First-principles data

[DFT (r2SCAN)] hexagonal platinum telluride (Pt2Te) (No. 194) (remark: metallic, and in good metals electrons carry most of the heat): electronic thermal conductivity from the Wiedemann–Franz law at 300 K = 48 W/m·K, bulk-to-shear modulus ratio = 3.49, compressional wave velocity = 3.92 km s⁻¹, shear-wave speed cs = 1.78 km s⁻¹, average speed of sound = 2.01 km s⁻¹, Debye temperature = 222 K, κph,min = 0.57 W/m·K
[DFT (r2SCAN)] hexagonal Cu2SbTe (No. 187) (remark: metallic, and in good metals electrons carry most of the heat): electronic thermal conductivity from the Wiedemann–Franz law at 300 K = 49 W/m·K, bulk-to-shear modulus ratio = 3.30, compressional wave velocity = 3.90 km s⁻¹, shear-wave speed cs = 1.81 km s⁻¹, average speed of sound = 2.04 km s⁻¹, Debye temperature = 224 K, κph,min = 0.57 W/m·K
[DFT (r2SCAN)] LaMgPd2Al (I-4m2) (remark: metallic, and in good metals electrons carry most of the heat): electronic thermal conductivity from the Wiedemann–Franz law at 300 K = 34 W/m·K, bulk-to-shear modulus ratio = 4.60, compressional wave velocity = 4.18 km s⁻¹, shear-wave speed cs = 1.71 km s⁻¹, average speed of sound = 1.94 km s⁻¹, Debye temperature = 211 K, κph,min = 0.56 W/m·K
[DFT (r2SCAN)] tetragonal yttrium ruthenium gallium germanide (Y2RuGa4Ge2) (No. 139) (remark: metallic, and in good metals electrons carry most of the heat): electronic thermal conductivity from the Wiedemann–Franz law at 300 K = 17 W/m·K, bulk-to-shear modulus ratio = 1.85, compressional wave velocity = 4.81 km s⁻¹, shear-wave speed cs = 2.69 km s⁻¹, average speed of sound = 3.00 km s⁻¹, Debye temperature = 332 K, κph,min = 0.79 W/m·K
[DFT (r2SCAN)] monoclinic chromium rhodium selenide (CrRh2Se4) (No. 12) (remark: metallic, and in good metals electrons carry most of the heat): κe at 300 K (Wiedemann–Franz, PBEsol) = 4.6 W/m·K, bulk-to-shear modulus ratio = 1.92, compressional wave velocity = 4.29 km s⁻¹, shear-wave speed cs = 2.38 km s⁻¹, average speed of sound = 2.65 km s⁻¹, Debye temperature = 294 K, κph,min = 0.70 W/m·K
[DFT (r2SCAN)] Rh2GeSb (Pmc21) (remark: metallic, and in good metals electrons carry most of the heat): electronic thermal conductivity from the Wiedemann–Franz law at 300 K = 32 W/m·K, bulk-to-shear modulus ratio = 2.01, compressional wave velocity = 5.12 km s⁻¹, shear-wave speed cs = 2.80 km s⁻¹, average speed of sound = 3.12 km s⁻¹, Debye temperature = 361 K, κph,min = 0.90 W/m·K
[DFT (r2SCAN)] ScZr2Ag (P4mm) (remark: metallic, and in good metals electrons carry most of the heat): electronic thermal conductivity from the Wiedemann–Franz law at 300 K = 7.5 W/m·K, bulk-to-shear modulus ratio = 2.18, compressional wave velocity = 4.70 km s⁻¹, shear-wave speed cs = 2.50 km s⁻¹, average speed of sound = 2.80 km s⁻¹, Debye temperature = 298 K, κph,min = 0.69 W/m·K
[DFT (r2SCAN)] hexagonal TaSi2, evaluated at temperature T = 300 K (remark: metallic, and in good metals electrons carry most of the heat; the lattice part leaves out scattering by electrons, so may be too high): electronic thermal conductivity from the Wiedemann–Franz law at 300 K = 25 W/m·K, lattice thermal conductivity along the a axis = 17 W/m·K, κ_lat (b axis) = 17 W/m·K, lattice thermal conductivity along the c axis = 23 W/m·K [observed: thermal conductivity = 0.38 W/(cm K) (hexagonal), thermal conductivity = 21.8 W/(m K) (298 K)]
[DFT (r2SCAN)] Ru5GeSi4 (P4/mmm) (remark: metallic, and in good metals electrons carry most of the heat): electronic thermal conductivity from the Wiedemann–Franz law at 300 K = 140 W/m·K, bulk-to-shear modulus ratio = 2.46, compressional wave velocity = 6.78 km s⁻¹, shear-wave speed cs = 3.48 km s⁻¹, average speed of sound = 3.90 km s⁻¹, Debye temperature = 499 K, κph,min = 1.4 W/m·K
[DFT (r2SCAN)] hexagonal nickel titanium germanide (Ni2TiGe) (No. 194) (remark: metallic, and in good metals electrons carry most of the heat): electronic thermal conductivity from the Wiedemann–Franz law at 300 K = 18 W/m·K, bulk-to-shear modulus ratio = 2.14, compressional wave velocity = 6.29 km s⁻¹, shear-wave speed cs = 3.38 km s⁻¹, average speed of sound = 3.77 km s⁻¹, Debye temperature = 479 K, κph,min = 1.3 W/m·K
[DFT (r2SCAN)] cubic rhodium copper silicide (Rh2CuSi) (No. 225) (remark: metallic, and in good metals electrons carry most of the heat): electronic thermal conductivity from the Wiedemann–Franz law at 300 K = 130 W/m·K, bulk-to-shear modulus ratio = 2.84, compressional wave velocity = 6.06 km s⁻¹, shear-wave speed cs = 2.96 km s⁻¹, average speed of sound = 3.33 km s⁻¹, Debye temperature = 428 K, κph,min = 1.2 W/m·K
[DFT (r2SCAN)] ScMgNiZn (F-43m) (remark: metallic, and in good metals electrons carry most of the heat): electronic thermal conductivity from the Wiedemann–Franz law at 300 K = 49 W/m·K, bulk-to-shear modulus ratio = 1.98, compressional wave velocity = 5.47 km s⁻¹, shear-wave speed cs = 3.00 km s⁻¹, average speed of sound = 3.35 km s⁻¹, Debye temperature = 395 K, κph,min = 1.0 W/m·K
[DFT (r2SCAN)] cubic Li-Ir-Ga compound LiIrGa2 (No. 225) (remark: metallic, and in good metals electrons carry most of the heat): electronic thermal conductivity from the Wiedemann–Franz law at 300 K = 40 W/m·K, bulk-to-shear modulus ratio = 3.33, compressional wave velocity = 4.40 km s⁻¹, shear-wave speed cs = 2.04 km s⁻¹, average speed of sound = 2.30 km s⁻¹, Debye temperature = 286 K, κph,min = 0.82 W/m·K [observed: Debye temperature = 277 K (polycrystal, calorimetric, T³ term of the low-temperature heat capacity)]
[DFT (r2SCAN)] orthorhombic Ti3GeO (No. 63) (remark: metallic, and in good metals electrons carry most of the heat): electronic thermal conductivity from the Wiedemann–Franz law at 300 K = 15 W/m·K, bulk-to-shear modulus ratio = 2.04, compressional wave velocity = 7.09 km s⁻¹, shear-wave speed cs = 3.86 km s⁻¹, average speed of sound = 4.30 km s⁻¹, Debye temperature = 541 K, κph,min = 1.5 W/m·K
[DFT (r2SCAN)] Ru2PdAl3 (Cmmm) (remark: metallic, and in good metals electrons carry most of the heat): electronic thermal conductivity from the Wiedemann–Franz law at 300 K = 170 W/m·K, bulk-to-shear modulus ratio = 1.70, compressional wave velocity = 6.78 km s⁻¹, shear-wave speed cs = 3.89 km s⁻¹, average speed of sound = 4.32 km s⁻¹, Debye temperature = 542 K, κph,min = 1.4 W/m·K
[DFT (r2SCAN)] AuGe2 (C2/c) (remark: metallic, and in good metals electrons carry most of the heat): κe at 300 K (Wiedemann–Franz, PBEsol) = 45 W/m·K, bulk-to-shear modulus ratio = 4.36, compressional wave velocity = 3.28 km s⁻¹, shear-wave speed cs = 1.38 km s⁻¹, average speed of sound = 1.56 km s⁻¹, Debye temperature = 164 K, κph,min = 0.42 W/m·K
[DFT (r2SCAN)] orthorhombic praseodymium nickel germanide (Pr2Ni3Ge5) (No. 72) (remark: metallic, and in good metals electrons carry most of the heat): electronic thermal conductivity from the Wiedemann–Franz law at 300 K = 24 W/m·K, bulk-to-shear modulus ratio = 1.83, compressional wave velocity = 4.98 km s⁻¹, shear-wave speed cs = 2.80 km s⁻¹, average speed of sound = 3.11 km s⁻¹, Debye temperature = 359 K, κph,min = 0.88 W/m·K
[DFT (r2SCAN)] cubic titanium tantalum nitride (Ti3TaN) (No. 221) (remark: metallic, and in good metals electrons carry most of the heat): κe at 300 K (Wiedemann–Franz, PBEsol) = 42 W/m·K, bulk-to-shear modulus ratio = 1.95, compressional wave velocity = 6.37 km s⁻¹, shear-wave speed cs = 3.52 km s⁻¹, average speed of sound = 3.92 km s⁻¹, Debye temperature = 479 K, κph,min = 1.3 W/m·K
[DFT (r2SCAN)] rhombohedral Mg-Rh-Ga compound MgRh4Ga3 (No. 166) (remark: metallic, and in good metals electrons carry most of the heat): electronic thermal conductivity from the Wiedemann–Franz law at 300 K = 170 W/m·K, bulk-to-shear modulus ratio = 2.03, compressional wave velocity = 5.70 km s⁻¹, shear-wave speed cs = 3.11 km s⁻¹, average speed of sound = 3.46 km s⁻¹, Debye temperature = 431 K, κph,min = 1.2 W/m·K
[DFT (r2SCAN)] hexagonal molybdenum ruthenium germanide (MoRuGe) (No. 187) (remark: metallic, and in good metals electrons carry most of the heat): electronic thermal conductivity from the Wiedemann–Franz law at 300 K = 51 W/m·K, bulk-to-shear modulus ratio = 2.55, compressional wave velocity = 6.09 km s⁻¹, shear-wave speed cs = 3.09 km s⁻¹, average speed of sound = 3.46 km s⁻¹, Debye temperature = 423 K, κph,min = 1.1 W/m·K
[DFT (r2SCAN)] Ru3CuAl4 (Pmmm) (remark: metallic, and in good metals electrons carry most of the heat): electronic thermal conductivity from the Wiedemann–Franz law at 300 K = 120 W/m·K, bulk-to-shear modulus ratio = 1.65, compressional wave velocity = 6.90 km s⁻¹, shear-wave speed cs = 3.99 km s⁻¹, average speed of sound = 4.43 km s⁻¹, Debye temperature = 559 K, κph,min = 1.5 W/m·K
[DFT (r2SCAN)] cubic Li-Ag-Sn compound Li2AgSn (No. 216) (remark: metallic, and in good metals electrons carry most of the heat): electronic thermal conductivity from the Wiedemann–Franz law at 300 K = 81 W/m·K, bulk-to-shear modulus ratio = 2.02, compressional wave velocity = 3.89 km s⁻¹, shear-wave speed cs = 2.12 km s⁻¹, average speed of sound = 2.37 km s⁻¹, Debye temperature = 272 K, κph,min = 0.67 W/m·K
[DFT (r2SCAN)] tetragonal Pt-Cu-In compound Pt2CuIn (No. 123) (remark: metallic, and in good metals electrons carry most of the heat): electronic thermal conductivity from the Wiedemann–Franz law at 300 K = 100 W/m·K, bulk-to-shear modulus ratio = 2.78, compressional wave velocity = 4.29 km s⁻¹, shear-wave speed cs = 2.11 km s⁻¹, average speed of sound = 2.37 km s⁻¹, Debye temperature = 284 K, κph,min = 0.76 W/m·K
[DFT (r2SCAN)] hexagonal tantalum ruthenium germanide (TaRuGe) (No. 187) (remark: metallic, and in good metals electrons carry most of the heat): electronic thermal conductivity from the Wiedemann–Franz law at 300 K = 25 W/m·K, bulk-to-shear modulus ratio = 2.52, compressional wave velocity = 5.31 km s⁻¹, shear-wave speed cs = 2.70 km s⁻¹, average speed of sound = 3.03 km s⁻¹, Debye temperature = 363 K, κph,min = 0.97 W/m·K